Crystal & Space group & System & measured & Theory & Remark & Result \\
\hline
rhombohedral Cd$_4$HgS$_4$Se & R3m, No. 160 & - & - & HSE06 & - & calculated smallest direct gap 1.058 eV \\
orthorhombic LaO$_9$V$_3$ & C222$_1$, No. 20 & free carriers (electrons) & - & HSE06 + SOC & - & Seebeck coefficient (1e+18 cm⁻³ doping, 900 K) -784 uV/K; Seebeck coefficient (1e+19 cm⁻³ doping, 900 K) -586 uV/K; Seebeck coefficient (1e+20 cm⁻³ doping, 900 K) -388 uV/K; Seebeck coefficient (1e+21 cm⁻³ doping, 900 K) -192 uV/K \\
monoclinic Ba$_2$O$_5$Te$_2$ & Pm, No. 6 & - & - & r²SCAN shifted to the HSE06 gap & - & RI at 589 nm (along c) 2.01; n(589 nm) for E ⊥ bc 2.11; b-axis refractive index at 589 nm 2.13 \\
tetragonal Cr$_2$Si$_2$Y & I4/mmm, No. 139 & - & - & r2SCAN & - & pressure coefficient of the highest-frequency mode 5.1 cm-1/GPa; mode Grüneisen parameter of the highest-frequency phonon 1.27; minimum mode Grüneisen parameter γ$_{min}$ (ω ≥ 50 cm-1) 1.2; B$_0$ 100 GPa \\
Sm2BiHO & I-4m2 & - & - & r2SCAN & 4f levels left out & calculated energy band gap 0.00 eV \\
rhombohedral Sb(0001)/cubic ZnS(110) interface & - & - & - & r²SCAN+rVV10 & - & minimum distance across the interface d$_{min}$ 2.90 Å; interfacial dipole -0.55 eV \\
tetragonal Al$_5$Ir$_4$Pt(110) slab & P4/mmm, No. 123 & 4.1 Å thick & - & LDA & - & WF 5.16 eV \\
hexagonal LaTlZn & P6$_3$/mmc, No. 194 & - & - & r2SCAN & - & percent change in lattice parameter a per 1% change in volume 0.21; Δc/c (%) per 1% ΔV/V 0.58 \\
ScTiB4 & Immm & - & - & r2SCAN & - & EFG tensor eigenvalue V$_{zz}$ for Sc 1.28 ×10²¹ V/m²; EFG asymmetry parameter η at the Sc site 0.25; size of the Sc NMR quadrupolar coupling C$_Q$ 6.81 MHz; highest zero-field quadrupole resonance frequency of the Sc nuclei 1.45 MHz; EFG tensor eigenvalue V$_{zz}$ for Ti 2.51 ×10²¹ V/m²; EFG asymmetry parameter η at the Ti site 0.17 \\
Fe4In & I4/m & - & - & r2SCAN & - & magnetic moment per atom 2.12 Bohr magnetons per atom \\
monoclinic CaCl$_6$Sn & C2/m, No. 12 & - & - & r²SCAN+rVV10 shifted to the HSE06 gap & - & long-wavelength index of refraction 1.79; optical permittivity ε$_{opt}$ 3.20; n at 589 nm 1.82; birefringence in the long-wavelength limit 0.017; birefringence at a wavelength of 589 nm 0.016; Abbe number 31 \\
ZrRuIn & Cmcm & - & - & PET-OMat-S (machine-learned potential) & - & G$_{Hill}$ 47.31 GPa; polycrystalline Young's modulus (Hill) 123.2 GPa; Poisson's ratio (Hill) 0.302; isotropic aggregate V$_P$ 4.348 km s⁻¹; isotropic aggregate V$_S$ 2.317 km s⁻¹; θ$_D$^el 287.4 K \\
trigonal SSeZn$_2$ & P3m1, No. 156 & missing Zn atom (v$_{Zn}$), 1a position (0, 0, 0), optimal growth conditions for forming this defect & - & r²SCAN with HSE06 band edges & - & energy of formation for net charge +2 with the electron chemical potential at the VBM 2.25 eV; energy of formation for net charge -1 with the electron chemical potential at the VBM 2.67 eV; energy of formation for net charge -2 with the electron chemical potential at the VBM 3.55 eV \\
Al$_3$Sc(111)/rhombohedral trifluoride-structured AlF$_3$(01$\bar{1}$2) interface & - & - & - & r²SCAN+rVV10 & - & equilibrium interface separation d$_{eq}$ 1.87 Å \\
monoclinic Fe$_2$Pt$_2$V(001) slab & C2/m, No. 12 & 8.5 Å thick & - & PBEsol & doubtful & average nearest-neighbor distance ⟨d$_{NN}$⟩ 2.550 Å; vertical distance between the film's topmost and bottommost nuclei 7.357 Å; shortest nearest-neighbor distance 2.521 Å \\
CsEuP4O12 & P21/c & - & - & r2SCAN & - & electron DOS mass m$_{de}$ 17 mₑ; electron effective density of states (Nc) at room temperature 1.8e+21 cm^-3; separation between the lowest conduction band and the next one of the same spin 0.00 eV; absolute energy difference between the majority- and minority-spin conduction band edges 3.79 eV; hole effective mass m$_h$* 27 mₑ; DOS effective mass m*$_{DOS}$ (holes) 7.7 mₑ \\
SnP4 & P21/c & - & - & r2SCAN & - & Re ε$_r$ at 633 nm wavelength 9.9; imaginary part of the dielectric function at 633 nm 17 \\
orthorhombic cobalt(III) oxide & Pbcn, No. 60 & - & - & HSE06 & - & calculated lowest direct bandgap 3.58 eV \\
kesterite CZTS & - & - & formation enthalpy -468 kJ/mol (at 298 K, by reaction calorimetry from simple sulphides) & MS2 & - & formation energy per atom -0.41 eV atom⁻¹ \\
hexagonal germanium dioxide & - & Cd dopant on a Ge site (Cd$_{Ge}$), 16.7% Cd doping & - & LDA & - & total magnetization of the cell 2 Bohr magnetons; maximum atom-resolved spin moment 0.548 Bohr magnetons \\
hexagonal Ce$_2$PdSi$_3$ & P6/mmm, No. 191 & - & - & r2SCAN & - & Si 3p PDOS per atom integrated over occupied states 2.9; band center ε_3p − E$_F$ of occupied Si states -3.18 eV \\
B1 vanadium carbide & - & - & - & r2SCAN & metallic, and in good metals electrons carry most of the heat & Wiedemann–Franz estimate of κ$_e$ at room temperature 21 W/(m K); Pugh's ratio B/G 1.41; longitudinal speed of sound 10.3 km s⁻¹; transverse elastic wave velocity v$_t$ 6.24 km s⁻¹; mean sound velocity v$_m$ 6.90 km s⁻¹; Debye temperature (Θ$_D$) 991 K; minimum lattice thermal conductivity κ$_{min}$ 3.0 W/(m K) \\
monoclinic BiLaLi$_2$Se$_4$ & P2/m, No. 10 & - & - & PBEsol & - & ε$_s$ 48.5 \\
orthorhombic Ga$_6$S$_{15}$Sr$_5$Zn & Ama2, No. 40 & - & - & r2SCAN & - & minimum gallium–sulfur bond distance d$_{min}$ 2.21 Å; minimum zinc–sulfur bond distance d$_{min}$ 2.33 Å; minimum strontium–sulfur bond distance d$_{min}$ 2.89 Å \\